r2SCAN, harmonic, at constant volume run on tetragonal Cs2 F6 K1 Ti1 (space group I4/mmm, No. 139) finished: harmonic heat capacity at 298 K by r2SCAN = 225 J/(mol K)
PBEsol, harmonic, at constant volume run on tetragonal Li1 Tb1 Te2 (space group I41/amd, No. 141) finished: harmonic heat capacity at 298 K by PBEsol = 96.8 J/(mol K)
a learned potential, harmonic, on a structure that the potential relaxed and DFT didn't run on GeP (space group P4/mmm) finished: ratio of the lowest phonon gap's upper edge to its lower (1 if there is no gap) by a learned potential = 1.44, zero-point energy by a learned potential = 37.5 meV per atom, vibrational entropy at 298 K by a learned potential = 59.8 J/(mol K) [experimental value: GeP (C2/m): standard entropy = 63 J/(mol K) (298.15 K)]
PET-OMAD-S (machine-learned potential) run on rock-salt lead telluride (PbTe) (space group Fm-3m, No. 225) finished: mean linear thermal expansion coefficient at 300 K = 24.40 10⁻⁶/K, mean Grüneisen parameter at 300 K = 2.427, heat capacity at constant pressure at 300 K = 52.02 J/(mol K), entropy at 298.15 K = 110.44 J/(mol K) [experimental value: linear thermal expansion coefficient = 20 10⁻⁶/K (rock-salt, 300 K), Grüneisen parameter = 2.03 (rocksalt, temperature-independent value, diffraction), heat capacity = 50.6 J/(mol K) (cubic, 298 K), standard entropy = 27.6 cal/(mol K) (single crystal, 298 K)]
PBEsol run on perovskite Ti3AlC finished: lowest optical phonon at the zone centre (negative if imaginary) = 226.5 cm⁻¹, mean linear thermal expansion coefficient at 300 K = 6.143 10⁻⁶/K, mean Grüneisen parameter at 300 K = 1.243, heat capacity at constant pressure at 300 K = 103.90 J/(mol K), entropy at 298.15 K = 107.90 J/(mol K)
harmonic phonons (r2SCAN+U, with PBE+U's Born charges) run on rhombohedral Co1 Ni1 O2 (space group R-3m, No. 166) finished: ratio of the lowest phonon gap's upper edge to its lower (1 if there is no gap) by r2SCAN+U = 1, zero-point energy by r2SCAN+U = 57.9 meV per atom, vibrational entropy at 298 K by r2SCAN+U = 78.0 J/(mol K), harmonic heat capacity at 298 K by r2SCAN+U = 81.6 J/(mol K)
PBEsol run on tetragonal Ir1 Nb1 (space group P4/mmm, No. 123) finished: lowest optical phonon at the zone centre (negative if imaginary) = 150.9 cm⁻¹, mean linear thermal expansion coefficient at 300 K = 7.060 10⁻⁶/K, thermal expansion coefficient across the c axis at 300 K = 7.338 10⁻⁶/K, thermal expansion coefficient along the c axis at 300 K = 6.503 10⁻⁶/K, mean Grüneisen parameter at 300 K = 2.303, heat capacity at constant pressure at 300 K = 49.54 J/(mol K)
PBEsol+DMFT at 600 K run on rhombohedral La1 Na1 O6 Ru2 (space group R32, No. 155), double counting: following, kelvin: 600 finished: magnetic ions' share of the states at the poorer edge of the gap by DMFT, taken as 0 if there is no gap or a wide band sets it = 0.0 %, electronic heat capacity coefficient by DMFT = 45 mJ/(mol K²)
self-consistent phonons (a learned potential corrected by PBEsol, on DFT's structure as the potential relaxed it when warm) run on PbLaO2Cl (space group Cmcm), temperature: 300 finished: vibrational entropy at 300 K by SCPH in a potential corrected to PBEsol = 162.5 J/(mol K), temperature from which it is stable by SCPH in a potential corrected to PBEsol = 0.0 K
r2SCAN+rVV10, harmonic, at constant volume run on tetragonal Cl1 I1 Tl1 (space group I4/mmm, No. 139) finished: harmonic heat capacity at 298 K by r2SCAN = 73.5 J/(mol K)
PBEsol, harmonic, at constant volume run on TbMnN2 (space group P4/mmm) finished: harmonic heat capacity at 298 K by PBEsol = 77.6 J/(mol K)
LDA run on antifluorite potassium sulphide (K2S) finished: mean linear thermal expansion coefficient at 300 K = 22.70 10⁻⁶/K, mean Grüneisen parameter at 300 K = 1.255, heat capacity at constant pressure at 300 K = 73.89 J/(mol K), entropy at 298.15 K = 114.15 J/(mol K) [experimental value: heat capacity = 74.7 J/(mol K) (298 K)]
PBEsol run on bcc potassium (K) (remark: doubtful) finished: mean linear thermal expansion coefficient at 300 K = 63.05 10⁻⁶/K, mean Grüneisen parameter at 300 K = 1.197, heat capacity at constant pressure at 300 K = 27.06 J/(mol K), entropy at 298.15 K = 62.31 J/(mol K) [experimental value: linear thermal expansion coefficient = 83 10⁻⁶/K (bcc, 293 K), Grüneisen parameter = 1.34 (293 K, from expansion), heat capacity = 29.58 J/(mol K) (bcc, 298 K), standard entropy = 64.68 J/(mol K) (bcc, 298 K)]
PET-OMAD-S (machine-learned potential) run on rock-salt TaC (space group Fm-3m), at 6 GPa finished: mean linear thermal expansion coefficient at 300 K = 6.042 10⁻⁶/K, mean Grüneisen parameter at 300 K = 2.141, heat capacity at constant pressure at 300 K = 36.68 J/(mol K), entropy at 298.15 K = 45.90 J/(mol K) [experimental value: TaC (Fm-3m) at ambient pressure: linear thermal expansion coefficient = 6.46 10⁻⁶/K, heat capacity = 36.8 J/(mol K) (298.15 K), standard entropy = 10.1 cal/(mol K) (298 K, S298 - S0, without zero-point entropy)]
PBEsol run on tetragonal C2 Si1 Ti1 (space group P-4m2, No. 115) finished: lowest optical phonon at the zone centre (negative if imaginary) = 255.5 cm⁻¹, mean linear thermal expansion coefficient at 300 K = 2.107 10⁻⁶/K, mean Grüneisen parameter at 300 K = 0.513, heat capacity at constant pressure at 300 K = 65.36 J/(mol K), entropy at 298.15 K = 52.64 J/(mol K)
PET-OMAD-S (machine-learned potential) run on tetragonal Al1 Nb1 Ru2 (space group P4/mmm, No. 123) finished: lowest optical phonon at the zone centre (negative if imaginary) = 161.5 cm⁻¹, mean linear thermal expansion coefficient at 300 K = 6.807 10⁻⁶/K, thermal expansion coefficient across the c axis at 300 K = 6.048 10⁻⁶/K, thermal expansion coefficient along the c axis at 300 K = 8.326 10⁻⁶/K, mean Grüneisen parameter at 300 K = 1.728, heat capacity at constant pressure at 300 K = 91.76 J/(mol K)
a learned potential, harmonic, at constant volume, on a structure that the potential relaxed and DFT didn't run on BaNb2Si3O12 (space group P213) finished: harmonic heat capacity at 298 K by a learned potential = 302 J/(mol K)
PBEsol run on Lu (space group P63/mmc) finished: lowest optical phonon at the zone centre (negative if imaginary) = 72.34 cm⁻¹, mean linear thermal expansion coefficient at 300 K = 8.824 10⁻⁶/K, thermal expansion coefficient across the c axis at 300 K = 5.758 10⁻⁶/K, thermal expansion coefficient along the c axis at 300 K = 14.96 10⁻⁶/K, mean Grüneisen parameter at 300 K = 0.861, heat capacity at constant pressure at 300 K = 25.86 J/(mol K) [experimental value: linear thermal expansion coefficient = 9.9 10⁻⁶/K (hexagonal), linear thermal expansion coefficient = 4.8 10⁻⁶/K (in the basal plane, 295 K, CRC Handbook rare-earth table), linear thermal expansion coefficient = 20.01 10⁻⁶/K (single crystal, along c, 300.8 K), Grüneisen parameter = 1.15 (hcp), heat capacity = 26.6 J/(mol K) (298.15 K)]
PBEsol run on rhombohedral Bi1 Rb1 S2 (space group R-3m, No. 166) finished: lowest optical phonon at the zone centre (negative if imaginary) = 53.57 cm⁻¹, mean linear thermal expansion coefficient at 300 K = 18.53 10⁻⁶/K, thermal expansion coefficient across the c axis at 300 K = 18.75 10⁻⁶/K, thermal expansion coefficient along the c axis at 300 K = 18.09 10⁻⁶/K, mean Grüneisen parameter at 300 K = 1.635, heat capacity at constant pressure at 300 K = 98.44 J/(mol K)
PBEsol, harmonic run on hexagonal B4 Mo1 U1 (space group P6/mmm, No. 191) finished: ratio of the lowest phonon gap's upper edge to its lower (1 if there is no gap) by PBEsol = 1.72, zero-point energy by PBEsol = 86.2 meV per atom, vibrational entropy at 298 K by PBEsol = 93.6 J/(mol K)
a learned potential, harmonic, at constant volume, on a structure that the potential relaxed and DFT didn't run on trigonal sodium hexafluoroantimonate (NaSbF6) (space group P312, No. 149) finished: harmonic heat capacity at 298 K by a learned potential = 161.6 J/(mol K)
a learned potential, quasi-harmonic to first order, at constant pressure, on a structure that the potential relaxed and DFT didn't run on YCu3Te3 (space group R-3) finished: heat capacity at constant pressure at 300 K by a learned potential = 174.3 J/(mol K)
PBEsol run on rhombohedral S2 Tl1 Y1 (space group R-3m, No. 166) finished: lowest optical phonon at the zone centre (negative if imaginary) = 50.80 cm⁻¹, mean linear thermal expansion coefficient at 300 K = 16.96 10⁻⁶/K, thermal expansion coefficient across the c axis at 300 K = 12.54 10⁻⁶/K, thermal expansion coefficient along the c axis at 300 K = 25.80 10⁻⁶/K, mean Grüneisen parameter at 300 K = 1.672, heat capacity at constant pressure at 300 K = 96.80 J/(mol K)
PET-OMAD-S (machine-learned potential) run on Cu3Au-type PtCu3, 4.5 GPa finished: lowest optical phonon at the zone centre (negative if imaginary) = 137.8 cm⁻¹, mean linear thermal expansion coefficient at 300 K = 11.16 10⁻⁶/K, mean Grüneisen parameter at 300 K = 2.003, heat capacity at constant pressure at 300 K = 96.16 J/(mol K), entropy at 298.15 K = 133.96 J/(mol K)
PET-OMAD-S (machine-learned potential) run on GaScIn2N4 (space group R-3m) finished: lowest optical phonon at the zone centre (negative if imaginary) = 88.83 cm⁻¹, mean linear thermal expansion coefficient at 300 K = 12.12 10⁻⁶/K, thermal expansion coefficient across the c axis at 300 K = 10.13 10⁻⁶/K, thermal expansion coefficient along the c axis at 300 K = 16.09 10⁻⁶/K, mean Grüneisen parameter at 300 K = 2.266, heat capacity at constant pressure at 300 K = 168.96 J/(mol K)
PET-OMat, by thermodynamic integration run on tetragonal Sn1 Y3 (space group I-4, No. 82) finished: melting point by a universal potential = 1045 K, heat of fusion by a universal potential = 26.0 kJ/mol, change of volume on melting by a universal potential = -0.2 %
PBEsol, harmonic run on tetragonal Au2 Si2 Sr1 (space group I4/mmm, No. 139), element: Au finished: ratio of the lowest phonon gap's upper edge to its lower (1 if there is no gap) by PBEsol = 1.66, zero-point energy by PBEsol = 28.3 meV per atom, vibrational entropy at 298 K by PBEsol = 192.5 J/(mol K), mean frequency of Au's vibrations by PBEsol = 83 cm⁻¹, mean force constant of Au by PBEsol = 112 N/m, root-mean-square displacement of Au along one axis at 0 K by PBEsol = 0.0364 Å
self-consistent phonons (a learned potential corrected by r2SCAN+rVV10, on DFT's structure as the potential relaxed it when warm) run on SrSnS3 (space group Pnma), temperature: 300 finished: vibrational entropy at 300 K by SCPH in a potential corrected to r2SCAN = 157.5 J/(mol K), temperature from which it is stable by SCPH in a potential corrected to r2SCAN = 0.0 K
PBEsol, harmonic, at constant volume run on orthorhombic Al2 Mg1 Pt1 (space group Cmcm, No. 63), element: Pt finished: harmonic heat capacity at 298 K by PBEsol = 90.8 J/(mol K)
PET-OMAD-S (machine-learned potential) run on Mo6SiGe (space group Pm-3) finished: mean linear thermal expansion coefficient at 300 K = 5.978 10⁻⁶/K, mean Grüneisen parameter at 300 K = 1.665, heat capacity at constant pressure at 300 K = 183.28 J/(mol K), entropy at 298.15 K = 211.04 J/(mol K)
PET-OMAD-S (machine-learned potential) run on tetragonal copper aluminum ditelluride (CuAlTe2) (space group I-42d, No. 122) finished: lowest optical phonon at the zone centre (negative if imaginary) = 48.12 cm⁻¹, mean linear thermal expansion coefficient at 300 K = 6.827 10⁻⁶/K, mean Grüneisen parameter at 300 K = 0.799, heat capacity at constant pressure at 300 K = 94.28 J/(mol K), entropy at 298.15 K = 154.08 J/(mol K) [experimental value: linear thermal expansion coefficient = 9.13 10⁻⁶/K (chalcopyrite, powder, 298 K, average over directions, (2a+c)/3, X-ray diffraction)]
a learned potential, harmonic, on a structure that the potential relaxed and DFT didn't run on orthorhombic Cs1 K1 Rb2 S4 (space group Pmm2, No. 25) finished: ratio of the lowest phonon gap's upper edge to its lower (1 if there is no gap) by a learned potential = 2.61, zero-point energy by a learned potential = 24.8 meV per atom, vibrational entropy at 298 K by a learned potential = 341.6 J/(mol K)